DFT results

| Formula | Symmetry | System | Theory | Remark | Result | experimental value |
|---|---|---|---|---|---|---|
| hemimorphite (Zn4Si2O7(OH)2·H2O) | - | - | revPBE+D3 | - | volume per atom 11.7 Å³ per atom | volume 11.48 Å³/atom (diffraction) |
| YIrGe2 | Immm | holes | HSE06 with spin–orbit coupling | - | thermoelectric power (TEP) at 600 K with doping of 1e+18 per cubic centimetre -10 μV K⁻¹; thermoelectric power (TEP) at 600 K with doping of 1e+19 per cubic centimetre -10 μV K⁻¹; thermoelectric power (TEP) at 600 K with doping of 1e+20 per cubic centimetre -11 μV K⁻¹; thermoelectric power (TEP) at 600 K with doping of 1e+21 per cubic centimetre -11 μV K⁻¹ | - |
| Y2Ni2Ag | P4/mbm | - | r²SCAN | - | ⟨V_Bader⟩(Y) 15.5 Å³; ⟨V_Bader⟩(Ni) 19.8 Å³; ⟨V_Bader⟩(Ag) 25.4 Å³ | - |
| La4ScS7 | Cm | - | r²SCAN+rVV10 | - | partial DOS of La 5d states at EF per eV and La atom 0.25; partial DOS of La 4f states at EF per eV and La atom 0.042; partial DOS of Sc 3d states at EF per eV and Sc atom 0.36; partial DOS of S 3p states at EF per eV and S atom 0.016 | - |
| BiPt2O6 | P-31m | - | r²SCAN | - | partial DOS of Bi 6s states at EF per eV and Bi atom 0.12; partial DOS of Bi 6p states at EF per eV and Bi atom 0.033; partial DOS of Pt 5d states at EF per eV and Pt atom 0.32; partial DOS of O 2p states at EF per eV and O atom 0.20 | - |
| YZnSi | P6_3/mmc | - | r²SCAN | - | mean net atomic charge of Y from Bader analysis 1.68 e; mean net atomic charge of Zn from Bader analysis -0.58 e; mean net atomic charge of Si from Bader analysis -1.10 e | - |
| ordered Hg0.5Zn0.5Te | R3m | - | r²SCAN+rVV10 | - | ⟨V_Bader⟩(Hg) 28.8 Å³; ⟨V_Bader⟩(Zn) 17.6 Å³; ⟨V_Bader⟩(Te) 39.4 Å³ | - |
| Cu3Ni4ZrO12 | Im-3 | - | r²SCAN+U | - | interband contribution to ε2 at 0.5 eV 33; interband contribution to ε2 at 0.75 eV 17; interband contribution to ε2 at 1 eV 11; interband contribution to ε2 at 1.25 eV 8.7; interband contribution to ε2 at 1.5 eV 7.5; interband contribution to ε2 at 2 eV 4.0 | - |
| TaV2Sb | Ama2 | - | r²SCAN | With all its spins parallel, the crystal lies 0.47 meV per spin above this order in r2SCAN, which is far less than in the model. So its spins don't follow the model, and none of these values can be relied on | Néel temperature 37 K; mean-field ordering temperature 88 K; paramagnetic Curie–Weiss temperature -10 K; bandwidth of the spin-wave dispersion 180 meV; largest spin-wave velocity 65 km/s; min. magnon speed 20 km/s | - |
| ZrTi2Nb | Pmma | - | r²SCAN | - | EFG tensor eigenvalue Vzz for Zr 3.14 ×10²¹ V/m²; η of the EFG at Zr 0.20; size of the Zr NMR quadrupolar coupling CQ 13.4 MHz; position of the highest-frequency peak in the zirconium NQR spectrum 3.98 MHz; EFG tensor eigenvalue Vzz for Ti -1.06 ×10²¹ V/m²; η of the EFG at Ti 0.58 | - |
| TaMn2Ga | P4/mmm | +3.6% (001) biaxial strain, out-of-plane dimension fixed | rMS-RPBEl | - | mean density of states in a window of roughly ±0.2 eV centred on EF 0.711 states/eV per atom; avg. Fermi velocity vF 2.839 10⁵ m/s; near-EF spin polarization 17.77 %; largest local magnetic moment (spin contribution) 2.509 Bohr magnetons | - |
| TiIrCoAl | F-43m | 12 GPa | r²SCAN | - | minimum optical phonon frequency ω_min at the Γ point (imaginary modes negative) 213.5 1/cm | - |